DFT results

formula & space group & method & gap slope with pressure [meV/GPa] & computed gap slope with log volume [eV] & computed least direct gap slope with log volume [eV] & hydrostatic bulk modulus [GPa] & experiment \\
\hline
KFeAlH6 & P312, trigonal & r2SCAN & 15.2 & -0.69 & -0.77 & 45.2 & - \\
orthorhombic bismuth metasilicate & Cmc21, orthorhombic & r2SCAN & 16.8 & -1.26 & -1.26 & 74.8 & Bi2SiO5 (monoclinic ferroelectric, Cc): bulk modulus = 69 GPa (300 K, high-pressure synchrotron powder XRD) \\